According to HSE (33% exact exchange) defect energies in mass action, GaAs with Zn impurities at 10^17 cm⁻³, grown at 650 °C under conditions corresponding to 0.3 on a scale from anion-poor (0) to anion-rich (1) has a log₁₀ of the free-hole density n_h in cm⁻³ of 16.98, a log10 of the solubility limit in cm⁻³ of 19.44 and a supersaturation Δμ of -0.901 eV. According to DFT-r2SCAN, Ba2ZrSi2O8 (Immm) has a net magnetization of 0.0 μB per atom. At the Boltzmann equation in r2SCAN level, Rb2UO4 (I4/mmm) (temperature: 300) shows a BTE-calculated mean phonon thermal conductivity κ_ph at 300 K using the r²SCAN functional of 3.48 W/(m·K). According to DFT-r2SCAN, Zr6NiGa2 (P-62m) has a K_0 of 114 GPa. At the DFT-r2SCAN level, Sr2ScOsO6 (C2/m) shows a D_calc of 6.59 g/cc, a formation energy with respect to competing phases of -100 meV atom⁻¹ and a cohesive energy of the solid of 6.07 eV/atom. At the DFT-PBEsol level, rutile-type OsO2 shows a 300 K lattice-scattering resistivity in the basal plane of 28.94 micro-ohm cm, a ρ_c (phonon-limited, 300 K) of 33.60 micro-ohm cm, an electron-phonon coupling constant λ of 0.520 and an electron mean free path at 300 K of 6.682 nm. Experiment gives it a resistivity of 22.4 μΩ cm (single crystal, 295 K). According to r2SCAN+rVV10, LaAuSb (P63/mmc) has a volume per atom of 27 Å3/atom. As measured, it has a volume of 26.13 Å³/atom (295 K, diffraction). At the DFT-r2SCAN level, As8P8Te4 (P21/c) shows an O2 mass uptake (step 1) of 23.6 %. According to HSE06+D3, LiBeAs (Pnma) has a formation energy of -0.6 eV/atom. According to r2SCAN+U, Mn2O3 (Fdd2) has a D_calc of 5.18 g/cc. As measured, Mn2O3 (Ia-3) has a density of 4.81 g/cm³ (given as specific gravity). At the r2SCAN+rVV10 level, Cu2PtBr6 (P-31m) shows a net magnetization of 0.0 μB per atom. According to phonons alone in r2SCAN, at 300 K, YbCuBi (P63mc) has a r2SCAN electron mean free path at 300 K of 21.2 nm. According to DFT-PBEsol, Ca2Al5Si (P4/mmm) (wavelength: 532, thickness: 10) has a smallest eigenvalue of the plasma frequency tensor of 6.21 eV, an optical reflectivity at a wavelength of 532 nm of 78 %, a −ε_1/ε_2 at 532 nm of 1.14, a color coordinate L* of 90, a red–green coordinate a* of -2 and a b* of 2. According to DFT-PBEsol, Nb2MoRu (P4/mmm) has a formation energy of -0.2 eV/atom. At the PET-OMAD-S (machine-learned potential) level, zircon-type LuPO4 shows a modulus of rigidity (Hill average) of 68.73 GPa, an E_VRH of 172.3 GPa, an elastic stiffness c11 of 211.4 GPa, an elastic stiffness c12 of 54.40 GPa, an elastic stiffness c13 of 60.37 GPa and an elastic stiffness c33 of 284.1 GPa. In experiments on it, the shear modulus is 73.3 GPa (Hill average of elastic constants measured by Brillouin scattering), the Young's modulus is 192.1 GPa (Hill average of elastic constants measured by Brillouin scattering), the C11 is 320 GPa (Brillouin scattering), the C12 is 36 GPa (Brillouin scattering), the C13 is 115 GPa (Brillouin scattering) and the C33 is 382 GPa (Brillouin scattering). According to DFT-PBEsol, GaAlP2 (P-4m2) (+3.6% biaxial strain in the (110) plane) has a hole effective mass (harmonic mean over directions) of 0.246 m₀, a modulus of rigidity (Hill average) of 47.36 GPa, an E_VRH of 117.0 GPa, a total energy per atom referenced to zero strain of 19.64 meV atom⁻¹ and a Hill-averaged Poisson ratio of 0.235. At the DFT-r2SCAN level, Cs2RbInF6 (Fm-3m) shows a formation energy of -3.0 eV/atom. According to r2SCAN with independent particles and HSE06's gap, Rb3InV2O8 (P-3m1) (gap: HSE06, wavelength: 589, thickness: 500) has a high-frequency dielectric constant ε_∞ in the independent-particle approximation of 3.38. According to DFT-PBE, InGaAl2N4 (P3m1) (+3% uniaxial strain along [0001]) has a volume per atom of 12 Å3/atom. According to PET-MAD-S 1.6+D3(BJ) (machine-learned potential), CuAu-ordered Ga2PAs (P-4m2) (+1.5% biaxial strain in the (001) plane) has a total energy per atom referenced to zero strain of 3.375 meV atom⁻¹ and an average in-plane stress (tensile positive) of 1.677 GPa. According to DFT-PBE, Gd3Ni (Pnma) has a maximum local magnetic moment of 7.02 Bohr magnetons, a magnetization of 0.00 T, a modulus of the electron spin polarization P(E_F) of 0.0 % and a FM stabilisation energy against the most favourable competing order of -11 meV per magnetic atom. According to DFT-PBEsol, Rb (Im-3m) (at 3 GPa) has an electron-phonon coupling constant λ of 0.082 and an electron mean free path at 300 K of 42.10 nm. At the DFT-r2SCAN level, BaTiO3 (C2221) shows a D_calc of 5.66 g/cc, a formation energy with respect to competing phases of 30 meV atom⁻¹ and a cohesive energy of the solid of 6.43 eV/atom. Measurements on BaTiO3 (phase not stated) find a density of 6.02 g/cm³ (with 0.45 wt% Fe2O3). At the DFT-PBE level, B2 CoGa (Pm-3m) shows a formation energy of -0.3 eV/atom. Experiment gives CoGa (Pm-3m) a formation enthalpy of -71 kJ/mol (B2). According to r2SCAN+U, Pb2Fe5O9 (C2/m) has a D_calc of 6.03 g/cc and a formation energy with respect to competing phases of 62 meV atom⁻¹. At the r2SCAN+U+rVV10 level, Cr2TaO6 (Pna21) shows a formation energy of -2.6 eV/atom. According to DFT-r2SCAN, the (013) surface of AcInSi (Imma) has a vacuum work function of 3.8 eV. At the r2SCAN+rVV10 level, ZrNF (P-3m1) shows a formation energy of -2.7 eV/atom. At the SevenNet-0+D3(BJ) (machine-learned potential) level, a nanosheet of beta-InSe (P63/mmc) (1 layer) shows an energy of cleavage of 0.3 J/m^2. According to r2SCANh, SrHgO2 (R-3m) has a calculated minimum direct band gap of 4.013 eV. At the DFT-r2SCAN level, KAl9O14 (P21/c) shows a D_calc of 3.24 g/cc, a formation energy with respect to competing phases of 15 meV atom⁻¹ and a cohesive energy of the solid of 6.26 eV/atom. According to DFT-PBEsol, Pb2TiNbO6 (P4/mmm) has a wavenumber of the lowest-lying optical phonon at the Brillouin zone centre (negative if imaginary) of 39.15 cm-1.